Experimental results

compound & method & cell volume \\
\hline
Mn15Si26 (I-42d, Z = 4, diffraction) & experiment & 1998 Å³, or 12.18 Å³ per atom \\
C5H6O4N4 (P21/c, Z = 4, 200 K, diffraction) & experiment & 780 Å³, or 10.26 Å³ per atom \\
HoAuCu4 (AuBe5 type, F-43m, Z = 4, 298 K, annealed at 500 C, value read from a graph, X-ray powder diffraction) & experiment & 354.9 Å³, or 14.79 Å³ per atom \\
Zn2SnO4 (inverse spinel, Fd-3m, Z = 8, X-ray powder diffraction) & experiment & 648.9 Å³, or 11.59 Å³ per atom \\
NdFe3(BO3)4 (huntite type, trigonal, R32, hexagonal axes, 60 atoms per cell, 300 K, hexagonal setting, powder x-ray diffraction) & experiment & 605.9 Å³, or 10.10 Å³ per atom \\
SrTiCu4P4O17 (tetragonal square-cupola structure, P4212, 54 atoms per cell, 300 K, powder XRD) & experiment & 634.8 Å³, or 11.76 Å³ per atom \\
TaC (fcc, Fm-3m, Z = 4, pyrolytic deposit) & experiment & 86.94 Å³, or 10.87 Å³ per atom \\
TlI (CsCl type, Pm-3m, 2 atoms per cell) & experiment & 74.62 Å³, or 37.31 Å³ per atom \\
YH9C4N2O8 (Pca21, 96 atoms per cell, 180 K, diffraction) & experiment & 909.3 Å³, or 9.47 Å³ per atom \\
Ge (st12, P43212, 12 atoms per cell) & experiment & 245.5 Å³, or 20.45 Å³ per atom \\
Zr2Cu (I4/mmm, Z = 2, diffraction) & experiment & 116 Å³, or 19.33 Å³ per atom \\
Be (P63/mmc, 2 atoms per cell, diffraction) & experiment & 16.21 Å³, or 8.11 Å³ per atom \\